First-principles data

Within BEEF-vdW, Ge₃SnTe₄ in R3̄m is found to have a calculated smallest direct gap of 0.232 eV.
LiNa₂As in P6₃/mmc was studied in r²SCAN, where its calculated smallest direct gap equals 1.075 eV.
AuCu₃S₂ in R32 was studied in HSE12s, where its calculated smallest direct gap equals 2.644 eV and its hole mass (harmonic mean over directions) equals 1.106 m_e.
Within evGW0@r²SCAN, Al₃GaN₄ in P4̄3m is found to have a calculated smallest direct gap of 5.112 eV. Experimentally, Al3GaN4 (alloy, P63mc) has a band gap of 5.2 eV (film, doped, 295 K, photoluminescence).
Within r²SCAN, Ga₂CdS₄ in P4̄2m is found to have a calculated smallest direct gap of 2.257 eV. Experimentally, Ga2CdS4 (thiogallate, I-4) has a smallest direct gap of 3.25 eV (300 K, forbidden transition, optical).
Within r²SCANh, ScOI in C2/m (-3% biaxial strain parallel to (100), zero out-of-plane strain) is found to have a calculated smallest direct gap of 3.308 eV.
Within HISS, IrAuO₂ in P6₃/mmc (in the AuAlO₂ lattice) is found to have a calculated smallest direct gap of 2.768 eV.
K₄SiGeSb₄ in I222 was studied in ωB97X (remark: doubtful: the k-points may have missed a band edge, or a crossing of bands), where its calculated smallest direct gap equals 5.037 eV.
Sr₂SSe in P4/mmm (-2.25% biaxial strain parallel to (110), zero out-of-plane strain) was studied in GGA-PBEsol, where its calculated smallest direct gap equals 2.006 eV.
A sheet of Mo2Se3Te in C2/m (2 layers) was studied in r²SCAN+D3(BJ), where its calculated smallest direct gap equals 1.392 eV. In experiments on Mo2Se3Te (alloy, P63/mmc), the optical gap is 1.42 eV (1 layer, photoluminescence peak).
Within DD-PBE0, Se2S in P21 (-1.2% biaxial strain in the (001) plane) is found to have a calculated smallest direct gap of 2.548 eV.
Within mBEEF, Al₂In₃As₅ in I4̄m2 is found to have a calculated smallest direct gap of 0.836 eV.